r²SCAN run on CaFeOSe (Cmc21) finished: highest spin moment in any atom-centred sphere = 3.03 μ_B, avg. spin splitting (VBM − 1 eV to VBM) = 0.008 eV, mean spin-splitting energy over the first 1 eV of the unoccupied bands = 0.020 eV, ΔE (lowest non-altermagnetic order minus lowest altermagnetic order) = 1.4 meV per magnetic atom; vs measured: ordered moment = 3.52 μB (for Fe, 5 K, powder neutron diffraction)
HSE06 run on C6H5Br3Se (C2/c), (010) surface, ending in half a plane of Br over 2 Se, from the bulk band edges finished: valence band maximum below the vacuum level = 6.93 eV
HSE06 run on SiSe2 (P42/nmc) finished: theoretical band-gap energy = 1.90 eV; vs measured: SiSe2 (phase not stated): band gap = 2.4 eV
OFR2 run on C48H20Cl4 (P-1) finished: hole effective mass (harmonic mean over directions) = 4.802 mₑ
r²SCANh run on Cs3AuO (P63/mmc) finished: theoretical E_g^dir = 2.38 eV, theoretical band gap including spin-orbit coupling = 2.29 eV, D_calc = 5.37 g cm⁻³, E_hull (compound itself excluded from the hull) = -26 meV/atom
r²SCAN+rVV10 shifted to the HSE06 gap run on Na2MnSnSe4 (I-4) finished: n(E ⊥ c) at 589 nm = 2.54, refractive index along the c axis at 589 nm = 2.49
r²SCAN+rVV10 run on BN (P-6m2) finished: B phonon band center = 908 1/cm, N phonon band center = 774 1/cm
SevenNet-0 (machine-learned potential) run on Y2In2SeS5 (P1) finished: bulk modulus = 66 GPa
r²SCAN+U run on Na4VO4 (P-1) finished: electron effective mass at 17° from the normal to the ac plane = 0.69 mₑ, electron effective mass along a direction 16° from [101] = 0.83 mₑ, electron effective mass along a direction 22° from [10−1] = 0.98 mₑ
HSE06 run on MgHfSn2 (R-3m) (remark: doubtful: it includes the strain energy of another functional's geometry) finished: formation enthalpy = -0.18 eV atom⁻¹
r²SCAN run on Ca2ZnAl (P4/mmm) finished: electric field gradient V_zz at Ca = -1.05 ×10²¹ V/m², η_Q(Ca) = 0.49, Ca NQCC (absolute value) = 1.03 MHz, highest pure quadrupole resonance frequency of calcium = 0.215 MHz, electric field gradient V_zz at Zn = -0.95 ×10²¹ V/m², η_Q(Zn) = 0.00
r²SCAN with spin–orbit coupling run on Sr4PdTi3O12 (P-1), p-type conduction (remark: The undoped crystal's own electrons and holes change the coefficient by 10 μV/K or more up to 10¹⁹ per cm³ at 900 K, and the second set's often at heavier doping and lower temperature too. Those values hang on the gap, and on giving electrons and holes the same relaxation time. r2SCAN usually makes a gap too narrow) finished: highest power factor normalised by the relaxation time at 300 K = 19 ×10¹⁰ W/(m K² s), highest power factor normalised by the relaxation time at 600 K = 36 ×10¹⁰ W/(m K² s), highest power factor normalised by the relaxation time at 900 K = 44 ×10¹⁰ W/(m K² s)
r²SCAN run on Co72P19B9 glass (remark: a learned potential made the glass) finished: constant-volume specific heat (harmonic approximation, 100 K) = 0.231 J g⁻¹ K⁻¹, constant-volume specific heat (harmonic approximation, 150 K) = 0.327 J g⁻¹ K⁻¹, constant-volume specific heat (harmonic approximation, 200 K) = 0.384 J g⁻¹ K⁻¹, constant-volume specific heat (harmonic approximation, 250 K) = 0.419 J g⁻¹ K⁻¹, constant-volume specific heat (harmonic approximation, 300 K) = 0.442 J g⁻¹ K⁻¹, constant-volume specific heat (harmonic approximation, 400 K) = 0.467 J g⁻¹ K⁻¹
PBEsol run on CsCl-type IrGa (Pm-3m) finished: formation enthalpy = -0.41 eV atom⁻¹; vs measured: formation enthalpy = -86.6 kJ/mol (298 K, direct synthesis calorimetry)
r²SCAN run on HgGeTeO6 (P312) finished: formation enthalpy = -1.17 eV atom⁻¹
LDA run on CuZn2Al (Pmm2) finished: near-Fermi-level density of states (DOS, window half-width ≈ 0.2 eV) = 0.227 states/eV per atom, average Fermi velocity = 8.793 10⁵ m/s
r²SCAN run on Mg3Au4Al7 (C2/m) finished: single-crystal elastic constant C11 = 138 GPa, single-crystal elastic constant C12 = 64.8 GPa, single-crystal elastic constant C13 = 69.5 GPa, single-crystal elastic constant C22 = 156 GPa, single-crystal elastic constant C23 = 84.4 GPa, single-crystal elastic constant C33 = 137 GPa
r²SCAN run on GaPF6 (R-3) finished: volume = 13.2 Å³/atom
r²SCAN with HSE06 band edges run on ScRh3 contact on AlGaN2(0001) (remark: this method failed its lab check) finished: electron injection barrier = 2.55 eV, hole injection barrier = 1.64 eV
r²SCAN+U and HSE06 run on CaV2O(PO4)2 (Pnma) finished: total (electronic + ionic) dielectric constant = 9.8
r²SCAN run on Sc3InO2 (Pmmn) finished: formation enthalpy = -2.30 eV atom⁻¹
r²SCAN+rVV10 run on BiTe (P-3m1) finished: mean force-constant self-term for Bi = 75 N/m, mean force-constant self-term for Te = 65 N/m
r²SCAN run on Ni3CuC (Pm-3m) finished: theoretical band-gap energy = 0.00 eV
r²SCAN run on PtPd7 (Cmmm), +3% uniaxial strain along [001] finished: d_max from Pd to its first coordination shell = 2.800 angstrom, mean transverse strain ε_trans = -1.215 %